Compound & Symmetry & System & Method & Remark & Result & observed \\
\hline
HfThSi₂O₈ & I4̄m2 & - & PBEsol & - & electron effective mass 1.70 m_e & - \\
Cu₂MnTe₂ & C2/c & - & r²SCAN+rVV10 & - & maximum local magnetic moment 4.20 μB; saturation magnetization 0.00 T; energy gain of the FM state over the most stable alternative spin configuration -295 meV per magnetic atom & - \\
MoOCl4 & P-1 & - & r²SCAN+D4 & - & total magnetic moment per atom 0.00 μB/atom & - \\
LiV₂O₅ & Cmc2₁ & - & r²SCAN+U & - & crystal density 3.13 g/cm³; decomposition energy ΔE_d (compound minus competing phases) 50 meV/atom & - \\
Li2ZnO2 & P42/nmc & - & r²SCAN & - & total magnetic moment per atom 0.00 μB/atom & - \\
HfSbTe & Immm & - & phonons alone in r²SCAN, at 300 K & - & electron mean free path λ (300 K) 16.6 nm & - \\
L12 LaPd₃ & Pm3̄m & - & r²SCAN & - & lowest Drude plasma frequency in any crystal direction 4.64 eV; maximum directional plasma frequency ω_p,max 4.64 eV; root mean square Fermi velocity 8.16 10⁵ m/s; ρλ product 18.9 10⁻¹⁶ Ω m²; best-axis ρλ product 18.9 10⁻¹⁶ Ω m²; (ρλ)_max (worst axis) 18.9 10⁻¹⁶ Ω m² & - \\
NaLiZnSi & F4̄3m & - & r²SCAN & - & crystal density 3.24 g/cm³; cohesive energy 2.30 eV/atom & - \\
InAlSb₂ & P4̄m2 & - & PBEsol & - & calculated band-gap energy 0.48 eV & - \\
KNa₃I₄ & Pm3̄m & - & PBEsol & - & longitudinal sound velocity v_l (polycrystalline) 2.708 km s⁻¹; shear sound speed (polycrystalline) 1.494 km s⁻¹; Debye temperature (elastic) 150.6 K & - \\
TaVO₅ & P2/m & - & HSE06 & - & calculated band-gap energy 2.08 eV & - \\
Na3As-type Li₃P & - & - & PBE & - & crystal density 1.47 g/cm³; decomposition energy ΔE_d (compound minus competing phases) -109 meV/atom; cohesive energy 2.80 eV/atom & density 1.43 g/cm³ (hexagonal) \\
double perovskite Cs₂AgInBr₆ & Fm3̄m & - & r²SCAN+rVV10 & - & crystal density 4.88 g/cm³; decomposition energy ΔE_d (compound minus competing phases) -3 meV/atom; cohesive energy 3.00 eV/atom & - \\
NaMnIO6 & P312 & - & r²SCAN+U & - & crystal density 4.46 g/cm³; decomposition energy ΔE_d (compound minus competing phases) -39 meV/atom & - \\
AlB2-type MgB₂ & P6/mmm & - & r²SCAN & doubtful & stiffness matrix element C44 74.96 GPa; ν_VRH 0.172 & Poisson's ratio 0.183 (ceramic, resonant ultrasound spectroscopy) \\
Al4As3P & P-43m & - & PBEsol & doubtful & static k value 11.3 & - \\
SiSn & P6̄m2 & - & MS2 & - & cell volume per atom 26.9 Å^3/atom & - \\
GaAl2AsSb2 & Cm & - & PET-MAD-S 1.6 (machine-learned potential) & - & frequency of the lowest Γ-point optical mode (negative values denote imaginary frequencies) 65.31 cm⁻¹; directionally averaged lattice thermal conductivity κ_L at 300 K 26.36 W/(m K); average lattice thermal conductivity of the isotopically pure crystal at 300 K 26.79 W/(m K) & - \\
zinc-blende InP & F-43m & +2% biaxial strain in the (111) plane, other dimensions held & PBEsol & - & calculated band-gap energy 0.28 eV & unstrained InP (sphalerite, F-43m): band gap 1.3 eV \\
zinc-blende ZnS & - & +2% [110] uniaxial strain & HSE06@PBE & - & calculated minimum direct energy gap 3.315 eV & unstrained ZnS (sphalerite, F-43m): band gap 3.6 eV \\
LaYAl2O6 & R32 & - & r²SCAN & - & crystal density 5.95 g/cm³; decomposition energy ΔE_d (compound minus competing phases) 32 meV/atom; cohesive energy 6.82 eV/atom & - \\
CaY₂Sn₂ & P4/mbm & wavelength: 300, thickness: 10 & PBE & - & lowest of the three principal plasma energies 1.79 eV; reflectance at 300 nm 44 %; plasmonic FOM (−Re ε/Im ε) at 300 nm 0.12; L* 76; color coordinate a* 1; b* 2 & - \\
PtSSe & - & 2D sheet, isotropic in-plane strain of +1% & PBEsol & - & strain-induced change in total energy 2.469 meV/atom; average in-plane stress (tensile positive) 1.023 N/m & - \\
BaTiCuAs₂ & I4̄m2 & - & r²SCAN & - & majority-minus-minority spin polarisation of the current 43 %; lowest Drude plasma frequency in any crystal direction 1.53 eV; maximum directional plasma frequency ω_p,max 2.43 eV; ρλ product 29.1 10⁻¹⁶ Ω m²; best-axis ρλ product 23.3 10⁻¹⁶ Ω m²; (ρλ)_max (worst axis) 58.2 10⁻¹⁶ Ω m² & - \\
CuInF₆ & R3̄ & - & r²SCAN & - & maximum local magnetic moment 1.24 μB; saturation magnetization 0.00 T; energy gain of the FM state over the most stable alternative spin configuration -4 meV per magnetic atom & - \\
zinc-blende BeSe & F-43m & +1.5% uniaxial strain along [111] & GFN1-xTB (tight binding) & - & strain-induced change in total energy 2.318 meV/atom; axial stress under uniaxial loading (tensile positive) 2.891 GPa & - \\
NaLi₅S₃ & Imm2 & - & r²SCAN & doubtful: it includes the strain energy of another functional's geometry & ΔH_f -1.44 eV/atom & - \\
Li₃Al₂Nb₃O₁₂ & R3 & - & r²SCAN & - & cell volume per atom 9.9 Å^3/atom & - \\
K₂VO₂(PO₄) & P2₁/m & - & r²SCAN & - & crystal density 2.86 g/cm³; decomposition energy ΔE_d (compound minus competing phases) 11 meV/atom; cohesive energy 5.18 eV/atom & - \\
GdScSi₂ (0 1 0) surface & Amm2 & t_film = 12.5 Å & r²SCAN & - & vacuum work function 3.51 eV & - \\
antifluorite Na2Se & Fm-3m & +2% biaxial strain in the (110) plane, other dimensions held & LDA & - & strain-induced change in total energy 4.114 meV/atom; mean in-plane normal stress in the tension-positive convention 1.253 GPa & - \\
RbTlMnF₅ & Pmmm & - & r²SCAN+U & - & crystal density 4.85 g/cm³; decomposition energy ΔE_d (compound minus competing phases) -3 meV/atom & - \\